Computed values

Within DFT (r2SCAN), NiAc3La (Pm-3m) is found to have a magnetic moment of 0.00 μB/atom. Within PBE+D3(BJ), a free-standing 2D crystal of GaTlTeS (R3m) (layer number N = 1) is found to have a cleavage energy of 0.33 J/m^2. TaTiC (P3m1) was studied in TPSS, where its DOS near EF (about ±0.2 eV) equals 0.963 states/eV per atom and its mean Fermi speed equals 2.711 10⁵ m/s. Ti2MgLi2N4 (R3m) was studied in DFT (r2SCAN), where its heat of formation equals -1.23 eV atom⁻¹. rhombohedral germanium(II) telluride ((0001) in-plane biaxial strain of +0.75%) was studied in rSCAN, where its calculated minimum direct band gap equals 0.843 eV. Within DFT (PBE), IrSn2NaS6 (C2/m) is found to have a ρ_calc of 4.30 g/cm3 and an energy relative to competing phases of -80 meV atom⁻¹. AgKO (Cmc2_1) was studied in DFT (PBEsol), where its average volume per atom equals 24.5 Å³/atom. In the lab, AgKO (I-4m2) shows a volume of 22.20 Å³/atom (diffraction). Within DFT (r2SCAN), antifluorite dimagnesium stannide is found to have an average volume per atom of 25.8 Å³/atom. Experimentally, it has a volume of 25.80 Å³/atom (diffraction). GaAl2N3 (P3m1) was studied in PET-OMAD-S+D3(BJ) (machine-learned potential), where its isotropic average of the lattice thermal conductivity tensor at 300 K equals 142.0 W/(m K), its lattice thermal conductivity perpendicular to the c axis at 300 K equals 167.5 W/(m K), its κL along the c axis at 300 K equals 91.03 W/(m K) and its direction-averaged lattice contribution to the thermal conductivity at 300 K with every element isotopically pure equals 150.0 W/(m K). Within SCAN, Cu2PtCo (P4mm) (remark: doubtful: it includes the strain energy of another functional's geometry) is found to have a heat of formation of -0.05 eV atom⁻¹. Within hybrid DFT (HSE06), InBr (P4mm) is found to have a calculated smallest direct gap of 1.79 eV. When InBr (Cmcm) is measured, the smallest direct gap is 2.33 eV (2 K, polarised reflection). OsPtO4 (Cmmm) was studied in DFT (PBEsol), where its heat of formation equals -0.80 eV atom⁻¹. Within hybrid DFT (HSE06), Ga2I3 (P2_1/c) is found to have a calculated Eg of 3.01 eV. Within at 0 K, the Pockels tensor, ZrBa2Si2O8 (P-3) is found to have a largest linear electro-optic coefficient at constant strain of 0.00 pm/V, a highest ratio of constant-strain n³r to relative permittivity along the field of 0.00 pm/V and a constant-strain EO figure of merit n³r in the most favorable direction of 0.0 pm/V. PtMn2 (I4/mmm) was studied in DFT (r2SCAN), where its average volume per atom equals 14.9 Å³/atom. Within DFT (r2SCAN), molybdenum mononitride (P-6m2) (treated as non-magnetic) is found to have a ρ_calc of 9.14 g/cm3, an energy of cohesion of 5.70 eV atom⁻¹ and a density of states at the Fermi level of 0.414 per eV per atom. In experiments on MoN (hexagonal), the density is 9.2 g/cm³ (298 K). AlB2N3 (Cmc2_1) was studied in GW (G₀W₀@PBE), where its calculated minimum direct band gap equals 5.968 eV. Th2CuPN2 (P6_3/mmc) (temperature: 300) was studied in Boltzmann equation in r²SCAN, where its average lattice thermal conductivity at 300 K from the Boltzmann transport equation with r2SCAN equals 8.45 W/(m K). V3Cr5O16 (P1) was studied in r²SCAN+U, where its ρ_calc equals 4.74 g/cm3, its energy relative to competing phases equals 35 meV atom⁻¹ and its density of states at the Fermi level equals 0.11 per eV per atom. Within LCBOP (force field), carbon (Fd-3m) (at 3 GPa) is found to have an average volume per atom of 5.6 Å³/atom. As measured, C (Fd-3m) at ambient pressure has a volume of 5.67 Å³/atom (diffraction). Within PET-OMAD-S (machine-learned potential), InScAl2N4 (P4mm) is found to have a heat of formation of -1.04 eV atom⁻¹. Bi3RbO4Cl2 (Amm2) was studied in hybrid DFT (HSE06), where its calculated smallest direct gap equals 3.69 eV. PdIr4Mg2SiB2 (P4/mbm) was studied in a learned potential, quasi-harmonic to first order, on a structure that the potential relaxed and DFT didn't, where its average linear thermal expansion coefficient at 300 K (machine-learning potential) equals 8.6 ppm/K, its average coefficient of linear thermal expansion between 300 and 1000 K from a machine-learned interatomic potential equals 9.5 ppm/K, its MLIP-predicted mode-averaged Gruneisen parameter at T = 300 K equals 2.11, its thermal pressure coefficient at 300 K from a machine-learning potential equals 5.97 MPa/K, its αa(300 K) from a machine-learned interatomic potential equals 8.6 ppm/K and its linear thermal expansion coefficient along the b axis at 300 K from a machine-learned potential equals 8.6 ppm/K. Within r²SCAN+U, LiV4O5 (P-1) is found to have a ρ_calc of 5.06 g/cm3 and an energy relative to competing phases of 0 meV atom⁻¹.